Crystal, Space group, experiment, Functional, Remark, Result
YSn4Ta3O13, "P1, #1", -, HSE06, -, computed minimum vertical gap between the valence and conduction bands 2.56 eV
Cs3SrAg2(SCN)7, "I-42m, #121", -, HSE06, -, computed minimum vertical gap between the valence and conduction bands 4.52 eV; computed E_gap with SO coupling 4.51 eV
TlAgCd2F8, "Pmmm, #47", -, HSE06, -, "computed minimum vertical gap between the valence and conduction bands 0.88 eV; computed E_gap with SO coupling 0.83 eV; computed direct gap E_g,dir with spin-orbit coupling included 0.83 eV"
SrAg2GeS4, I-42m, -, HSE06, -, computed minimum vertical gap between the valence and conduction bands 1.93 eV
NaYbNiWO6, "P21, #4", -, r2SCAN+U, -, computed minimum vertical gap between the valence and conduction bands 0.86 eV; computed E_gap with SO coupling 0.77 eV
BiCrO4, "P21/c, #14", -, r2SCAN+U+rVV10, -, computed minimum vertical gap between the valence and conduction bands 0.75 eV; computed E_gap with SO coupling 0.76 eV
KTbO2, P63/mmc, -, HSE06, 4f levels left out, computed minimum vertical gap between the valence and conduction bands 5.69 eV; computed E_gap with SO coupling 5.55 eV
Fr2TlScF6, "Fm-3m, #225", -, r2SCAN, -, "computed minimum vertical gap between the valence and conduction bands 5.86 eV; computed E_gap with SO coupling 5.21 eV; computed direct gap E_g,dir with spin-orbit coupling included 5.31 eV"
Sr3UO2(TeO3)4, "C2/c, #15", -, HSE06, -, "computed minimum vertical gap between the valence and conduction bands 3.71 eV; computed E_gap with SO coupling 3.55 eV; computed direct gap E_g,dir with spin-orbit coupling included 3.55 eV"
FeUCl6, "C2/m, #12", -, HSE06, -, computed minimum vertical gap between the valence and conduction bands 3.13 eV
ZnRe2O8, P-3m1, -, HSE06, -, computed minimum vertical gap between the valence and conduction bands 5.51 eV
KCdRuCl6, "P312, #149", -, r2SCAN+rVV10, -, computed minimum vertical gap between the valence and conduction bands 0.56 eV
HoAsO4, I41/amd, -, HSE06, 4f levels left out, computed minimum vertical gap between the valence and conduction bands 6.07 eV
C8H6BrNS2, "P21, #4", -, HSE06, -, computed minimum vertical gap between the valence and conduction bands 4.02 eV; computed E_gap with SO coupling 3.75 eV
BaPr2In2O7, "P42/mnm, #136", -, HSE06, 4f levels left out, computed minimum vertical gap between the valence and conduction bands 4.03 eV
Na2LiAlAs2, "Ibam, #72", -, HSE06, -, computed minimum vertical gap between the valence and conduction bands 2.26 eV; computed E_gap with SO coupling 1.94 eV
cubic SrTiO3, Pm-3m, "smallest direct gap = 3.75 eV (perovskite, ellipsometry)", HSE06, -, computed minimum vertical gap between the valence and conduction bands 3.71 eV
Ba2CaIn2As4, C2/m, -, HSE06, -, computed minimum vertical gap between the valence and conduction bands 0.90 eV; computed E_gap with SO coupling 0.77 eV
NaH2F3, "Pnma, #62", -, HSE06, -, computed minimum vertical gap between the valence and conduction bands 9.65 eV; computed E_gap with SO coupling 9.64 eV
Na4SnGe2S6, "C2, #5", Na4SnGe2S6 (monoclinic): band gap = 2.06 eV, HSE06, -, "computed minimum vertical gap between the valence and conduction bands 2.79 eV; computed E_gap with SO coupling 2.62 eV; computed direct gap E_g,dir with spin-orbit coupling included 2.76 eV"
CrVI4, "P-1, #2", -, r2SCAN+U+rVV10, -, computed minimum vertical gap between the valence and conduction bands 0.95 eV; computed E_gap with SO coupling 0.89 eV
Cu3VO4, I-42m, "optical gap = 1.17 eV (roughly, at an unstated temperature, by diffuse reflectance, on a powder)", HSE06, -, computed minimum vertical gap between the valence and conduction bands 2.01 eV
KYSnBr6, "P-31c, #163", -, HSE06, -, "computed minimum vertical gap between the valence and conduction bands 4.45 eV; computed E_gap with SO coupling 4.22 eV; computed direct gap E_g,dir with spin-orbit coupling included 4.22 eV"
Cu2SnSe2S, "Cc, #9", -, HSE06, -, computed minimum vertical gap between the valence and conduction bands 0.52 eV; mass density 5.36 g/cc